Simulation summary

Q: What does r²SCAN+rVV10 give for Cd1 In2 S8 Zr2 in C222₁?
A: The net magnetic moment is 0.00 μB/atom.

Q: What does a learned potential give for amorphous Al59Ta27Si14 oxide?
A: The density is 4.344 g/cm³, the number density is 75.718 atoms/nm³ and the mean coordination of the cations is 4.630.

Q: What does r²SCAN give for Hf2CO2 in P-3m1?
A: The formation energy is -2.55 eV/atom.

Q: What does MACE-MPA-0 (machine-learned potential) give for GaAs in P63/mmc?
A: The volume is 19.5 Å³/atom.
In experiments on GaAs (F-43m), the volume is 22.59 Å³/atom (diffraction).